{"compound": "CsHgAuS2", "space_group": "Cmme", "method": "r²SCAN+rVV10", "DOS effective mass md* of the conduction band [mₑ]": 0.62, "Nc at 300 K [cm⁻³]": 1.2e+19, "spacing of the two lowest CBs [eV]": 0.17, "hole mass [mₑ]": 0.81, "mh* (DOS) [mₑ]": 1.1, "Nv at 300 K [cm⁻³]": 3.1e+19}
{"compound": "Mg6Au5", "space_group": "Immm", "method": "r²SCAN", "ΔHf [eV atom⁻¹]": -0.57}
{"compound": "MoSi3C4", "space_group": "Pmm2", "system": "Ga substituting for Si (site 2 of 2), Ga doping level: 16.7%", "method": "LDA", "mean density of states in a window of roughly ±0.4 eV centred on EF [states/eV per atom]": 0.350}
{"compound": "Cd3Ag4MgCa2", "space_group": "P-4m2", "method": "PBEsol+D3(BJ)", "remark": "doubtful: it includes the strain energy of another functional's geometry", "ΔHf [eV atom⁻¹]": -0.14}
{"compound": "C5H5ClIN", "space_group": "P21/m", "system": "under uniaxial strain of -1.5% in the [001] direction", "method": "GW (G0W0@r²SCAN)", "calculated minimum direct energy gap [eV]": 4.701}
{"compound": "lithium thiogallate (LiGaS2)", "space_group": "Pna21", "method": "r²SCAN", "ΔHf [eV atom⁻¹]": -1.19}
{"compound": "C18H12N2O2", "space_group": "P-1", "method": "r²SCAN+D3(BJ)", "mean atomic volume [Å³ per atom]": 9.4, "experimental value": "volume = 9.83 Å³/atom (diffraction)"}
{"compound": "Sr5Si2P6", "space_group": "Pbam", "method": "r²SCAN+rVV10 shifted to the HSE06 gap", "RI at 589 nm (along a)": 3.17, "refractive index n along [010] at λ = 589 nm": 3.18, "refractive index for 589 nm light polarised parallel to the c-axis": 3.22}
{"compound": "Ta5Si", "space_group": "Cmmm", "method": "r²SCAN", "temperature coefficient of resistivity at 300 K [% per K]": 0.35, "electrical resistivity at 77 K [micro-ohm cm]": 6.2, "electrical resistivity ρ at 300 K of a 8 nm wire oriented along the most favourable of the three axes [micro-ohm cm]": 42, "electronic mean free path λ at T = 300 K weighted by contribution to the current [nm]": 4.9, "Drude relaxation time at 300 K [fs]": 9.7, "electronic heat conductivity λe at 300 K by the Wiedemann–Franz–Lorenz law [W/(m·K)]": 21}
{"compound": "Ir2BaB2", "space_group": "I4/mmm", "method": "r²SCAN", "EPC constant λ": 0.30, "relative contribution of the three lowest phonon branches to λ [%]": 21, "superconducting transition temperature [K]": 0.00, "superconducting Tc from anisotropic theory [K]": 0.12, "phonon-enhanced Sommerfeld coefficient [mJ/(K² mol of formula units)]": 3.4, "total DOS at the Fermi level (both spins) [per eV per atom]": 0.22}
{"compound": "ordered In0.5Al0.5N", "space_group": "Pmc21", "system": "Mn substituting for In", "method": "r²SCAN with HSE06 band edges", "unpaired electron count at charge +2": 2, "unpaired electron count at charge +1": 3, "unpaired electron count at charge 0": 4, "unpaired electron count at charge -1": 5}
{"compound": "NpCu2Li2Te4", "space_group": "C2/m", "method": "r²SCAN+rVV10", "magnetization [T]": 0.17, "spin polarization at the Fermi level [%]": 68}
{"compound": "CH6MnN10", "space_group": "P21/c", "method": "r²SCAN", "TN [K]": 200, "magnetic transition temperature from mean-field theory (MFT) [K]": 281, "Weiss temperature [K]": -283, "total magnon bandwidth W_mag [meV]": 30, "maximum magnon propagation speed [km/s]": 18, "slowest spin-wave velocity vsw [km/s]": 13}
{"compound": "CrRuSb2", "space_group": "Pmc21", "system": "90° magnetic spiral", "method": "AM05", "mean density of states in a window of roughly ±0.4 eV centred on EF [states/eV per atom]": 0.678, "maximum local spin moment [μB]": 2.501}
{"compound": "monoclinic hafnium oxide", "system": "Ca substituting for Hf", "method": "HSE", "total magnetization for charge state q = -2 [μB]": 0}
{"compound": "RbCu2VS4", "space_group": "Ama2", "system": "Si on V's site", "method": "r²SCAN with HSE06 band edges", "remark": "further charges may be stable", "transition level ε(0/1−) measured from the VBM [eV]": 0.80, "transition level ε(0/1−) measured down from the CBM [eV]": 1.35}
{"compound": "Ru12Er2Sr3O36", "space_group": "R-3m", "method": "r²SCAN", "remark": "4f moments left out", "largest atomic magnetic moment [μB]": 1.34, "magnetization [T]": 0.00, "energy advantage of parallel spin alignment over the best alternative arrangement [meV per magnetic atom]": -193}
{"compound": "C5H5CuIN3O", "space_group": "C2/c", "method": "r²SCAN+rVV10", "mean Bader basin volume V_Bader of Cu [Å^3]": 14.0, "mean Bader basin volume V_Bader of C [Å^3]": 8.7, "mean Bader basin volume V_Bader of O [Å^3]": 18.7, "mean Bader basin volume V_Bader of N [Å^3]": 15.9, "mean Bader basin volume V_Bader of H [Å^3]": 4.8, "mean Bader basin volume V_Bader of I [Å^3]": 41.7}
{"compound": "WPd3", "space_group": "I4/mmm", "system": "at 10 GPa", "method": "r²SCAN", "frequency of the lowest Γ-point optical mode (negative values denote imaginary frequencies) [cm⁻¹]": 134.2}
{"compound": "ordered Si0.5Ge0.5", "space_group": "P3m1", "system": "at p = 1.5 GPa", "method": "GFN1-xTB (tight binding)", "remark": "without LO-TO splitting", "highest-frequency Γ mode without LO–TO splitting [cm⁻¹]": 345, "experimental value": "Si0.5Ge0.5 (diamond-type random alloy, Fd-3m): highest zone-centre phonon = 490 cm⁻¹ (film, 300 K, Raman scattering)"}
{"compound": "CsPuO5C", "space_group": "P63/mmc", "method": "r²SCAN", "energy above the convex hull [meV atom⁻¹]": 0.0, "cohesive energy of the solid [eV atom⁻¹]": 5.68, "ρ [g/cc]": 5.73, "SOC-corrected formation energy [eV atom⁻¹]": -2.479}
{"compound": "Ti4Mg7Li21N16", "space_group": "I-43m", "method": "a learned potential, on a structure that the potential relaxed and DFT didn't", "volume after relaxation with a machine-learning interatomic potential instead of DFT [Å³ per atom]": 9.76, "ΔEf with both energy and relaxation from an ML potential instead of DFT [eV atom⁻¹]": -0.781, "MLP-predicted formation energy with respect to competing phases for a structure relaxed by the MLP only, without DFT [meV atom⁻¹]": 104}
{"compound": "RbTlTeCl6", "space_group": "P-31c", "method": "r²SCAN+rVV10", "minimum tellurium–chlorine bond distance d_min [angstrom]": 2.56, "minimum thallium–chlorine bond distance d_min [angstrom]": 3.16, "minimum rubidium–chlorine bond distance d_min [angstrom]": 3.28}
{"compound": "Ca3UO6", "space_group": "P21/c", "method": "HSE", "calculated smallest direct gap [eV]": 4.11, "calculated fundamental gap including spin–orbit effects [eV]": 3.79, "calculated smallest same-k valence-to-conduction gap with SOC [eV]": 3.83}
{"compound": "CuAcOS", "space_group": "P4/nmm", "system": "temperature: 300, mass of: Ac, mass: 138.9", "method": "Boltzmann equation in r²SCAN, with Ac's mass set to 138.9", "mean fractional linewidth ⟨Γ/ω⟩ at T = 300 K from the phonon BTE (r2SCAN, one element assigned a different mass) [%]": 21.3}
{"compound": "IrFeBr6", "space_group": "P-31c", "method": "r²SCAN+U+rVV10", "maximum phonon frequency [cm⁻¹]": 238, "mean phonon frequency [cm⁻¹]": 139, "Debye temperature from the mean phonon frequency [K]": 266, "largest phonon band gap [cm⁻¹]": 27, "vibrational energy at 0 K [meV atom⁻¹]": 25.8, "constant-volume specific heat (Cv, 298 K) [kJ/(kg K)]": 0.262}
{"compound": "InNiO3", "space_group": "R3", "method": "HSE", "remark": "the magnetic order is undecided", "magnetic moment per atom [μB/atom]": 0.20}
{"compound": "Cm(CN2)Cl", "space_group": "P21/m", "method": "r²SCAN", "hole effective mass along the a axis [mₑ]": 0.99, "hole eff. mass (b direction) [mₑ]": 8.8, "hole effective mass perpendicular to the ab plane [mₑ]": 30}
{"compound": "Zn2GaPN4", "space_group": "I-4", "system": "N on Zn's site, site 2a at 0 0 0", "method": "HSE", "remark": "further charges may be stable", "transition level ε(1−/2−) measured from the VBM [eV]": 2.94, "transition level ε(1−/2−) measured down from the CBM [eV]": 0.95}
{"compound": "CeHf3O8", "space_group": "P-1", "system": "holes", "method": "r²SCAN with spin–orbit coupling", "thermoelectric power at 600 K and a carrier density of 1e+18 cm⁻³ [μV/K]": 786, "thermoelectric power at 600 K and a carrier density of 1e+19 cm⁻³ [μV/K]": 588, "thermoelectric power at 600 K and a carrier density of 1e+20 cm⁻³ [μV/K]": 390, "thermoelectric power at 600 K and a carrier density of 1e+21 cm⁻³ [μV/K]": 194}
{"compound": "Pu2ThN4", "space_group": "Cmcm", "method": "r²SCAN", "Fermi-level density of states g(EF) in the presence of SOC [per eV per atom]": 0.19}
{"compound": "AlFe2Si", "space_group": "P4/mmm", "system": "-3.6% biaxial strain parallel to (100)", "method": "r²SCAN", "length of lattice vector c [angstrom]": 5.384, "ρ [g/cc]": 6.711, "mean nearest-neighbour (NN) spacing [angstrom]": 2.358, "minimum first-shell distance around Al [angstrom]": 2.419, "d_max from Al to its first coordination shell [angstrom]": 2.863, "lattice strain perpendicular to the (100) planes [%]": 3.128}